Calculated properties

hexagonal MnScO<sub>3</sub> by r2SCAN+U -> effective valence band density of states (300 K) 2.5e+20 cm⁻³, E(VB) − E(VB−1) in the spin channel of the valence-band maximum 0.00 eV, ΔE to VB top of opposite spin 0.52 eV
HoCr<sub>6</sub>Ge<sub>6</sub> (Amm2, No. 38) by r²SCAN (remark: One compound that might be among its lowest competing phases, Cr11Ge8 (from the Materials Project, space group Pnma, with 76 atoms in its primitive cell), went uncalculated, so the energy above the hull may be too low) -> energy above the convex hull 9 meV/atom
C<sub>8</sub>H<sub>14</sub>N<sub>4</sub>O<sub>6</sub>P<sub>2</sub> (P-1, No. 2) by r2SCAN+rVV10 -> energy above the convex hull 205 meV/atom, cohesive energy E<sub>c</sub> 4.66 eV per atom, calculated density 1.75 g/cc
Y6SbP2S3 (C2/m) by r²SCAN -> 4d-projected electron count per Y site in the occupied bands 2.1, 5s-projected electron count per Sb site in the occupied bands 1.4, mean energy of the filled antimony 5s states measured from the Fermi level -9.94 eV, 5p-projected electron count per Sb site in the occupied bands 3.9, mean energy of the filled antimony 5p states measured from the Fermi level -2.89 eV, 3p-projected electron count per P site in the occupied bands 4.0
Ni<sub>2</sub>Si (P-62m, No. 189) by r²SCAN -> cell volume per atom 10.7 Å3/atom [observed: Ni2Si (P63/mmc): volume = 10.51 Å³/atom (diffraction)]
PbMg<sub>7</sub>S<sub>6</sub>Se<sub>2</sub> (P3m1, No. 156) by r²SCAN (remark: doubtful) -> hole effective mass (harmonic mean over directions) 4.372 m0
ScZr<sub>2</sub>Zn<sub>3</sub> (P4/mmm, No. 123), neutral zirconium vacancy, 24-atom supercell, referenced to the pure elements by PET-OMat-S (machine-learned potential) -> E<sub>form</sub> 1.83 eV
In<sub>3</sub>GaP<sub>2</sub>Sb<sub>2</sub> (C2/m, No. 12) by PET-OMat-S (machine-learned potential) -> lowest zone-center optical phonon frequency (negative if imaginary) -42.59 cm^-1
I4/mmm tungsten disilicide (110)/P-3m1 praseodymium(III) oxide (0001) by r2SCAN+rVV10 with HSE06 band edges (remark: this method failed a lab check: a barrier's change between two metals on one substrate; 4f levels left out) -> n-type barrier height 1.26 eV, p-type barrier height 3.93 eV
Cs<sub>2</sub>MnBr<sub>6</sub>, (111) slab, ~12 Å thick, indexed on the ordered crystal's axes, outermost Cs replaced by Rb by LDA -> E<sub>vac</sub> − E<sub>VBM</sub> 5.96 eV
Ba2Ca2As2O (I4/mmm), electrons by HSE06 + SOC -> 300 K Seebeck coefficient when doped to 1e+18 carriers per cubic centimeter -350 μV K⁻¹, 300 K Seebeck coefficient when doped to 1e+19 carriers per cubic centimeter -167 μV K⁻¹, 300 K Seebeck coefficient when doped to 1e+20 carriers per cubic centimeter -50 μV K⁻¹
Cu<sub>2</sub>CoBr<sub>4</sub> (101) (I-42m, No. 121), 4.9 Å thick film by HSE06 -> mean nearest-neighbour (NN) spacing 2.364 Å, film thickness measured between the outermost atomic centers 3.825 Å, minimum nearest-neighbour distance 2.351 Å